When Ag1 Np1 Rb1 S3 in Cmcm, orthorhombic is calculated with r2SCAN+rVV10, the distance to the convex hull is 0.0 meV per atom, the atomisation energy per atom is 4.46 eV atom⁻¹, the density is 5.71 g/cm³ and the formation energy per atom including spin-orbit coupling is -1.431 eV atom⁻¹.

When Ag1 C2 O6 Sr1 in C2/c, monoclinic is calculated with r2SCAN meta-GGA, the distance to the convex hull is 69 meV per atom, the atomisation energy per atom is 5.32 eV atom⁻¹ and the density is 3.86 g/cm³.

We ran r2SCAN+rVV10 on Ba3 Sb3 Y1 in C2/c, monoclinic and found that its distance to the convex hull is 0.0 meV per atom, its atomisation energy per atom is 4.11 eV atom⁻¹, its density is 5.33 g/cm³ and its formation energy per atom including spin-orbit coupling is -1.340 eV atom⁻¹.

When Ag6 S5 Tl4 in P31m, trigonal is calculated with r2SCAN+rVV10, the distance to the convex hull is 70 meV per atom, the atomisation energy per atom is 3.10 eV atom⁻¹, the density is 7.35 g/cm³ and the formation energy per atom including spin-orbit coupling is -0.145 eV atom⁻¹.

When Ra$_2$Cu$_2$CmNbO$_8$ in P4/mmm, tetragonal is calculated with r2SCAN+U, the distance to the convex hull is 18 meV per atom, the density is 8.93 g/cm³, the net magnetic moment is 0.00 μB per formula unit and the formation energy per atom including spin-orbit coupling is -2.568 eV atom⁻¹.

We ran r2SCAN meta-GGA on Cr1 Li3 N3 Sr1 in R-3, rhombohedral and found that its distance to the convex hull is 12 meV per atom, its atomisation energy per atom is 3.87 eV atom⁻¹ and its density is 3.64 g/cm³.

We ran r2SCAN meta-GGA on La1 O4 V1 in I4$_1$/a, tetragonal and found that its distance to the convex hull is 18 meV per atom, its atomisation energy per atom is 6.60 eV atom⁻¹ and its density is 5.22 g/cm³.

We ran r2SCAN+U on Co1 Cu2 Ga1 O4 in P-3m1, trigonal and found that its distance to the convex hull is 21 meV per atom and its density is 6.41 g/cm³.

We ran r2SCAN+rVV10 on Cd2 Cl9 K3 Mg1 in P-3m1, trigonal and found that its distance to the convex hull is 54 meV per atom, its atomisation energy per atom is 3.19 eV atom⁻¹ and its density is 2.89 g/cm³.

When Ba1 Bi1 Ca1 La1 O6 in P-1, triclinic is calculated with r2SCAN meta-GGA, the distance to the convex hull is 62 meV per atom, the atomisation energy per atom is 5.30 eV atom⁻¹, the density is 6.43 g/cm³ and the formation energy per atom including spin-orbit coupling is -2.515 eV atom⁻¹.

When Ba1 O4 Sr2 Zn1 in Cmcm, orthorhombic is calculated with r2SCAN meta-GGA, the distance to the convex hull is 23 meV per atom, the atomisation energy per atom is 4.90 eV atom⁻¹ and the density is 5.48 g/cm³.

We ran r2SCAN meta-GGA on Cs1 Ho1 O8 W2 in P-3m1, trigonal (remark: 4f levels left out) and found that its distance to the convex hull is 14 meV per atom, its density is 5.14 g/cm³ and its formation energy per atom including spin-orbit coupling is -2.729 eV atom⁻¹.

When SmVO4 in I41/amd is calculated with r2SCAN meta-GGA (remark: 4f levels left out), the distance to the convex hull is 0.0 meV per atom and the density is 5.23 g/cm³.

We ran r2SCAN+U on F6 Ni1 Pb1 Rb2 in Fm-3m, cubic and found that its distance to the convex hull is 25 meV per atom, its density is 5.33 g/cm³ and its formation energy per atom including spin-orbit coupling is -2.628 eV atom⁻¹.

We ran r2SCAN meta-GGA on Ca3 N3 Ru1 in Cmcm, orthorhombic and found that its distance to the convex hull is 0.0 meV per atom, its atomisation energy per atom is 4.72 eV atom⁻¹ and its density is 4.00 g/cm³.

We ran r2SCAN+rVV10 on Sr3Ga2P4 in Pnnm and found that its distance to the convex hull is 25 meV per atom, its atomisation energy per atom is 3.93 eV atom⁻¹ and its density is 3.92 g/cm³. In experiments on Sr3Ga2P4 (monoclinic, C2/c), the density is 3.931 g/cm³ (single crystal, 200 K, X-ray density).

When Cl5 Hg2 Li1 in P1, triclinic is calculated with r2SCAN+rVV10, the distance to the convex hull is 54 meV per atom, the atomisation energy per atom is 2.32 eV atom⁻¹, the density is 4.94 g/cm³ and the formation energy per atom including spin-orbit coupling is -1.109 eV atom⁻¹.

When C$_{16}$H$_{14}$S$_2$ in P-1, triclinic is calculated with r2SCAN+rVV10, the distance to the convex hull is 484 meV per atom, the atomisation energy per atom is 4.73 eV atom⁻¹ and the density is 1.56 g/cm³.

When Cu1 F4 Zn1 in I-4, tetragonal is calculated with r2SCAN meta-GGA, the distance to the convex hull is 148 meV per atom, the atomisation energy per atom is 3.54 eV atom⁻¹ and the density is 3.90 g/cm³.

When C16H21NOTi in P-1 is calculated with r2SCAN+rVV10, the distance to the convex hull is 235 meV per atom, the atomisation energy per atom is 4.74 eV atom⁻¹ and the density is 1.39 g/cm³.

We ran r2SCAN meta-GGA on Cd1 Sr4 Zn1 in P4/mmm, tetragonal and found that its distance to the convex hull is 7 meV per atom, its atomisation energy per atom is 1.80 eV atom⁻¹ and its density is 3.75 g/cm³.

When BaWN3 in P1 is calculated with r2SCAN meta-GGA, the distance to the convex hull is 85 meV per atom, the atomisation energy per atom is 5.62 eV atom⁻¹, the density is 6.28 g/cm³ and the formation energy per atom including spin-orbit coupling is -0.734 eV atom⁻¹.

When O3 V1 Zn1 in P-1, triclinic is calculated with r2SCAN+U, the distance to the convex hull is 104 meV per atom and the density is 3.99 g/cm³.

We ran r2SCAN+rVV10 on Mn1 S3 Sn2 in Pnma, orthorhombic and found that its distance to the convex hull is 105 meV per atom, its atomisation energy per atom is 3.88 eV atom⁻¹, its density is 4.48 g/cm³ and its formation energy per atom including spin-orbit coupling is -0.603 eV atom⁻¹.

We ran r2SCAN meta-GGA on Cd1 Ge2 O7 Ra2 in P-42$_1$m, tetragonal and found that its distance to the convex hull is 0.0 meV per atom, its atomisation energy per atom is 4.89 eV atom⁻¹, its density is 6.28 g/cm³ and its formation energy per atom including spin-orbit coupling is -2.254 eV atom⁻¹.

We ran r2SCAN+rVV10 on Ag3(AsF6)F2 in C222 and found that its distance to the convex hull is 116 meV per atom, its atomisation energy per atom is 3.31 eV atom⁻¹ and its density is 4.86 g/cm³.

We ran r2SCAN+rVV10 on Cl6 Er1 Pb1 Tl1 in P-31c, trigonal (remark: 4f levels left out) and found that its distance to the convex hull is 48 meV per atom, its density is 4.56 g/cm³ and its formation energy per atom including spin-orbit coupling is -1.885 eV atom⁻¹.

When F4 Sn1 in I4/mmm, tetragonal is calculated with r2SCAN+rVV10, the distance to the convex hull is 0.0 meV per atom, the atomisation energy per atom is 4.08 eV atom⁻¹, the density is 5.11 g/cm³ and the formation energy per atom including spin-orbit coupling is -2.668 eV atom⁻¹. When F4 Sn1 (I4/mmm) is measured, the cohesive energy is 3.69 eV per atom (heats of formation), the density is 4.78 g/cm³ (292 K) and the formation enthalpy is -1171 kJ/mol.

When S5 Tl3 in P-1, triclinic is calculated with r2SCAN+rVV10, the distance to the convex hull is 44 meV per atom, the atomisation energy per atom is 3.02 eV atom⁻¹, the density is 6.09 g/cm³ and the formation energy per atom including spin-orbit coupling is -0.155 eV atom⁻¹.

When Ag1 Cl5 In1 in C2/c, monoclinic is calculated with r2SCAN+rVV10, the distance to the convex hull is 61 meV per atom, the atomisation energy per atom is 2.79 eV atom⁻¹ and the density is 3.67 g/cm³.

We ran r2SCAN+U on Li4CoF6 in Cmcm and found that its distance to the convex hull is 37 meV per atom and its density is 3.46 g/cm³.

When K2 O8 Ru3 in C2/m, monoclinic is calculated with r2SCAN meta-GGA, the distance to the convex hull is 52 meV per atom, the atomisation energy per atom is 4.66 eV atom⁻¹ and the density is 4.40 g/cm³.